First-principles data

[r2SCAN+rVV10] C6H4N2O5 [P212121]: volume = 9.8 Å³ per atom; vs observed: volume = 10.62 Å³/atom (293 K, diffraction)
[r2SCAN with HSE06 band edges] BAs(001)/Sc interface (remark: this method failed a lab check: a barrier's change between two contacts on one III–V crystal; this method failed a lab check: a barrier's change between two nitrides or other such compounds on Si or Ge): electron barrier = 0.748 eV, hole barrier = 1.01 eV
[r2SCAN+U] TiFeO3 [Cc, No. 9]: elastic constant (C46) = 8.4 GPa
[r2SCAN meta-GGA] Sr6BiAlB6O18 [R-3, No. 148]: electronic permittivity by r2SCAN = 3.18
[r2SCAN meta-GGA] Pt2Y3Si2 [Cmcm, No. 63]: resistivity times mean free path along worst axis = 57.4 ×10⁻¹⁶ Ω m²
[G0W0+BSE] Na2BF5 [I41/amd, No. 141]: binding energy of the lowest direct exciton = 2.341 eV, energy of the lowest bright exciton = 9.002 eV, refractive index at 589 nm with excitons = 1.289
[r2SCAN+rVV10] TeSe3O [P1, No. 1]: lattice thermal conductivity along a at 300 K by the Boltzmann equation in r2SCAN = 0.63 W/(m K), lattice thermal conductivity along b at 300 K by the Boltzmann equation in r2SCAN = 0.70 W/(m K), lattice thermal conductivity along c at 300 K by the Boltzmann equation in r2SCAN = 0.55 W/(m K), free path beyond which half of the heat is carried at 300 K by the Boltzmann equation in r2SCAN = 13.2 nm, mean lattice thermal conductivity with one isotope of each element at 300 K by the Boltzmann equation in r2SCAN = 0.64 W/(m K), share of the heat-carrying phonons' scattering that is by four-phonon collisions at 300 K by the Boltzmann equation in r2SCAN = 13.5 %
[WC] Au3RbS2 [P-3m1, No. 164] (remark: doubtful): electron effective mass = 0.39 electron masses
[r2SCAN meta-GGA] NbNaF5 [C2/c, No. 15]: energy above hull = 54 meV/atom, cohesive energy = 4.91 eV/atom, density = 3.20 g/cm³
[G0W0@r2SCAN] PdFe3 [Fm-3m, No. 225], start: r²SCAN: lifetime of electrons at 2 eV by G0W0 = 2.8 fs, inelastic mean free path of electrons at 2 eV by G0W0 = 0.7 nm, lifetime of holes at 2 eV by G0W0 = 8.1 fs, inelastic mean free path of holes at 2 eV by G0W0 = 2.0 nm, inelastic mean free path of electrons at 5 eV by G0W0 = 0.9 nm, ratio of majority to minority electrons' paths at 2 eV by G0W0 = 46.2
[r2SCAN meta-GGA] PrCo2B2C [I4/mmm], (101) surface, ending in half a plane of Pr over Co (remark: 4f moments left out): moment within spheres of topmost atoms (Co) = 1.44 μB
[r2SCAN meta-GGA] ZnCu3Ca3 [Cmcm, No. 63]: mean Bader charge (Ca) = 1.29 e, mean Bader charge (Cu) = -1.08 e, mean Bader charge (Zn) = -0.63 e
[HSE06 hybrid DFT] GaAuTi [F-43m, No. 216]: calculated band gap = 0.97 eV
[r2SCAN+U shifted to the HSE06 gap] Ag2Mn3Cl8 [R-3m]: onset of direct absorption at 1 per μm = 4.93 eV, calculated onset above band gap = 0.60 eV, onset of direct absorption at 10 per μm = 5.54 eV, direct absorption at 589 nm = 0.00 per μm, efficiency of an ideal solar cell 0.5 μm thick by direct absorption = 0.0 %
[r2SCAN meta-GGA] Sn6Cu3Y2 [I4mm, No. 107]: colour CIELAB (L*) = 81, colour CIELAB (a*) = 2, colour CIELAB (b*) = -1, colour CIELAB (C*) = 3
[r2SCAN meta-GGA] AlNi4U [F-43m, No. 216]: states at the Fermi level per eV per atom of its element (U 6d) = 0.23, states at the Fermi level per eV per atom of its element (U 5f) = 0.88, states at the Fermi level per eV per atom of its element (Ni 3d) = 0.38, states at the Fermi level per eV per atom of its element (Al 3p) = 0.33